{"compound": "rhombohedral CuSc2O", "space_group": "#160", "system": "(0001) biaxial strain, ε = -3%", "method": "WC", "density of states within about 0.2 eV of the Fermi level [states/eV per atom]": 0.846, "mean Fermi velocity [10⁵ m/s]": 2.223}
{"compound": "C38-type manganese aluminum germanide", "system": "(110) biaxial strain, ε = -2%", "method": "HSE12", "density of states within about 0.2 eV of the Fermi level [states/eV per atom]": 0.224, "spin polarisation near the Fermi level [%]": -2.54, "largest spin moment on one atom [μB]": 3.959, "lab value": "unstrained MnAlGe (P4/nmm): ordered moment = 1.4 μB (powder, for Mn, neutron diffraction)"}
{"compound": "orthorhombic Zr3SiS", "space_group": "#63", "method": "GGA-PBEsol", "density of states within about 0.2 eV of the Fermi level [states/eV per atom]": 0.537, "shear modulus (Hill average) [GPa]": 62.93, "Young's modulus (Hill average) [GPa]": 164.2, "Poisson's ratio (Hill average)": 0.305, "longitudinal speed of sound in a polycrystal [km/s]": 6.168, "transverse speed of sound in a polycrystal [km/s]": 3.267}
{"compound": "trigonal CsNaMoCl6", "space_group": "#149", "method": "GGA-PBEsol", "density of states within about 0.2 eV of the Fermi level [states/eV per atom]": 0.815, "spin polarisation near the Fermi level [%]": 100, "largest spin moment on one atom [μB]": 1.427}
{"compound": "tetragonal TiPtAuCu(100) surface", "space_group": "#119", "system": "film 11.7 angstroms in thickness", "method": "HSE", "remark": "doubtful", "density of states within about 0.2 eV of the Fermi level [states/eV per atom]": 0.465}
{"compound": "Ba2Ag3Se2Te2", "space_group": "I4/mmm", "method": "DFT-LDA", "density of states within about 0.2 eV of the Fermi level [states/eV per atom]": 0.142}
{"compound": "AlB3P2As2", "space_group": "P3m1", "method": "v2-sregTM", "density of states within about 0.2 eV of the Fermi level [states/eV per atom]": 0.137}
{"compound": "KYNb2O6", "space_group": "I-42m", "method": "LAK", "density of states within about 0.2 eV of the Fermi level [states/eV per atom]": 0.393}
{"compound": "cubic TiMn4Al", "space_group": "#216", "system": "(111) plane strained biaxially by -4.5%, remaining dimensions unchanged", "method": "GGA-PBEsol", "density of states within about 0.2 eV of the Fermi level [states/eV per atom]": 1.112, "energy relative to the unstrained cell [meV/atom]": 92.19, "mean in-plane stress, positive in tension [GPa]": -30.14}
{"compound": "VWIr2", "space_group": "Cmmm", "method": "DFT-LDA", "density of states within about 0.2 eV of the Fermi level [states/eV per atom]": 0.777, "mean Fermi velocity [10⁵ m/s]": 4.941}
{"compound": "NiAu5In4", "space_group": "C2/m", "system": "(010) surface, 8.0 Å film", "method": "HISS", "density of states within about 0.2 eV of the Fermi level [states/eV per atom]": 0.295}
{"compound": "MgAu2ZnGa", "space_group": "P3m1", "method": "optB88-vdW", "density of states within about 0.2 eV of the Fermi level [states/eV per atom]": 0.245}
{"compound": "CsCl-type lanthanum antimonide", "method": "SCAN+rVV10", "density of states within about 0.2 eV of the Fermi level [states/eV per atom]": 0.617, "mean Fermi velocity [10⁵ m/s]": 3.617}
{"compound": "Co7Au", "space_group": "Fm-3m", "method": "PBEsol+SOC", "density of states within about 0.2 eV of the Fermi level [states/eV per atom]": 1.319, "largest spin moment on one atom [μB]": 1.686, "largest orbital moment on one atom, in size [μB]": 0.078}
{"compound": "tetragonal YbAg2Si2(100) surface", "space_group": "#139", "system": "film 4.1 angstroms in thickness", "method": "GGA-PBEsol", "remark": "doubtful", "density of states within about 0.2 eV of the Fermi level [states/eV per atom]": 1.331}
{"compound": "NiCuAl2", "space_group": "Cmme", "method": "r²SCAN", "density of states within about 0.2 eV of the Fermi level [states/eV per atom]": 0.294}
{"compound": "tetragonal tungsten diarsenide (WAs2)", "space_group": "#140", "method": "r²SCAN", "density of states within about 0.2 eV of the Fermi level [states/eV per atom]": 0.558}
{"compound": "BaAuLiGe2", "space_group": "I-4m2", "method": "TM", "density of states within about 0.2 eV of the Fermi level [states/eV per atom]": 0.409}
{"compound": "tetragonal CaGaN", "space_group": "#129", "method": "r2SCAN+D3(BJ)", "density of states within about 0.2 eV of the Fermi level [states/eV per atom]": 0.139}
{"compound": "hexagonal Sc3Sn3Si2", "space_group": "#189", "method": "GGA-PBEsol", "density of states within about 0.2 eV of the Fermi level [states/eV per atom]": 0.578}
{"compound": "LaAgMgCd4", "space_group": "P4/mmm", "method": "HSE", "density of states within about 0.2 eV of the Fermi level [states/eV per atom]": 0.632}
{"compound": "tetragonal Mg3Sc4Rh(110) surface", "space_group": "#123", "system": "film 9.2 angstroms in thickness", "method": "HSE", "density of states within about 0.2 eV of the Fermi level [states/eV per atom]": 0.575, "largest spin moment on one atom [μB]": 0.418}
{"compound": "cubic HfPtNiZn", "space_group": "#216", "system": "(111) biaxial strain, ε = -1%", "method": "DFT-LDA", "density of states within about 0.2 eV of the Fermi level [states/eV per atom]": 0.556, "mean Fermi velocity [10⁵ m/s]": 5.010, "energy relative to the unstrained cell [meV/atom]": 2.270, "mean in-plane stress, positive in tension [GPa]": -2.280}
{"compound": "cubic Ag7Cu", "space_group": "#225", "system": "at the lattice parameters of Pt7Cu", "method": "LDA (VWN)", "density of states within about 0.2 eV of the Fermi level [states/eV per atom]": 0.273}
{"compound": "NiAs-type IrSn", "space_group": "P63/mmc", "method": "optB88-vdW", "density of states within about 0.2 eV of the Fermi level [states/eV per atom]": 0.395, "mean Fermi velocity [10⁵ m/s]": 7.681}
{"compound": "ZrWGeSi3", "space_group": "P4mm", "system": "on the lattice of TaWGeSi3", "method": "HSE", "density of states within about 0.2 eV of the Fermi level [states/eV per atom]": 0.238}
{"compound": "monoclinic Ba2MgAgAl4", "space_group": "#12", "system": "ε_[010] = -0.8%, uniaxial", "method": "r2SCAN+SOC", "density of states within about 0.2 eV of the Fermi level [states/eV per atom]": 0.586}
{"compound": "tetragonal MgCoCu2B", "space_group": "#123", "method": "r²SCAN", "density of states within about 0.2 eV of the Fermi level [states/eV per atom]": 0.556, "shear modulus (Hill average) [GPa]": 57.10, "Young's modulus (Hill average) [GPa]": 151.3, "elastic constant C11 [GPa]": 295.0, "elastic constant C12 [GPa]": 63.59, "elastic constant C13 [GPa]": 57.92}
{"compound": "orthorhombic Ba2Cu3O5(100) surface", "space_group": "#65", "system": "film 7.9 angstroms in thickness", "method": "HSE", "density of states within about 0.2 eV of the Fermi level [states/eV per atom]": 0.436}
{"compound": "BaNpO3", "space_group": "Pm-3m", "method": "PBEsol+SOC", "remark": "doubtful", "density of states within about 0.2 eV of the Fermi level [states/eV per atom]": 0.864}
{"compound": "tetragonal Ta5Mn4Ni", "space_group": "#123", "method": "DFT-LDA", "density of states within about 0.2 eV of the Fermi level [states/eV per atom]": 0.601}
{"compound": "orthorhombic CoPt", "space_group": "#51", "method": "HSEsol", "density of states within about 0.2 eV of the Fermi level [states/eV per atom]": 0.385, "spin polarisation near the Fermi level [%]": -43.81, "largest spin moment on one atom [μB]": 2.413, "lab value": "CoPt (CuAuI type, P4/mmm): ordered moment = 1.6 μB (for Co, atomically ordered)"}